Simulation summary

| Compound | Symmetry | System | Functional | Result | lab value |
|---|---|---|---|---|---|
| ordered Sn0.5Ge0.5O | P4mm, tetragonal | -4.5% isotropic strain within the (001) plane | HSE | calculated direct gap E_g,dir 2.734 eV | - |
| BeZnGe2As4 | I-4 | +6.75% shear strain between [100] and [001] | mBJ | calculated direct gap E_g,dir 1.073 eV | - |
| ordered Rb0.5Li0.5HBrCl | C2, monoclinic | +1.2% axial strain in the [010] direction | TASK | calculated direct gap E_g,dir 7.446 eV | - |
| InCuTiCl6 | P312 | +1.5% biaxial strain in the (0001) plane | HSE | calculated direct gap E_g,dir 1.604 eV | - |
| PbHSeBr | P6_3mc, hexagonal | - | GGA-PBEsol | calculated direct gap E_g,dir 2.661 eV | - |
| Ca2ZrO4 | Pbam, orthorhombic | (010) facet, 14.7 Å thin film | GGA-PBEsol | calculated direct gap E_g,dir 3.513 eV | - |
| CaF2 | Fm-3m, cubic | (311) facet, 6.5 Å thin film | HSEsol | calculated direct gap E_g,dir 8.194 eV | bulk CaF2 (Fm-3m): smallest direct gap = 12.1 eV (far-UV reflectance) |
| YScGa2N4 | I-4m2, tetragonal | - | r²SCANh | calculated direct gap E_g,dir 2.617 eV; median optical excitation energy 6.734 eV | - |
| LiCl | P6_3/mmc, hexagonal | - | HSE | calculated direct gap E_g,dir 6.960 eV | LiCl (Fm-3m): band gap = 9.4 eV |
| GeS2 | I-42d, tetragonal | ε_biax = +2% in the (100) plane, all other strains zero | MS0 | calculated direct gap E_g,dir 3.333 eV | - |
| rutile GeO2 | P42/mnm | +1% uniaxial strain along [001] | HSE | calculated direct gap E_g,dir 3.576 eV | unstrained GeO2 (rutile, P42/mnm): band gap = 4.6 eV (single crystal, spectroscopic ellipsometry) |
| Pb3CdSe2Te2 | R-3m, rhombohedral | - | HSE | calculated direct gap E_g,dir 1.201 eV | - |